Computed values

Q: What does PET-OMAD-S (machine-learned potential) give for geikielite (magnesium titanate) in R-3, #148 (at 5 GPa)?
A: The bulk modulus is 191 GPa.
In experiments on MgTiO3 (R-3), the bulk modulus is 161 GPa (single crystal, high-pressure single-crystal X-ray diffraction).